Computed values

[PET-MAD-S 1.6 (machine-learned potential)] Bi2O2Se (I4/mmm), under uniaxial strain of -0.75% in the [100] direction: average volume per atom = 18.5 A^3/atom; vs measured: unstrained Bi2O2Se (I4/mmm): volume = 18.49 Å³/atom (diffraction)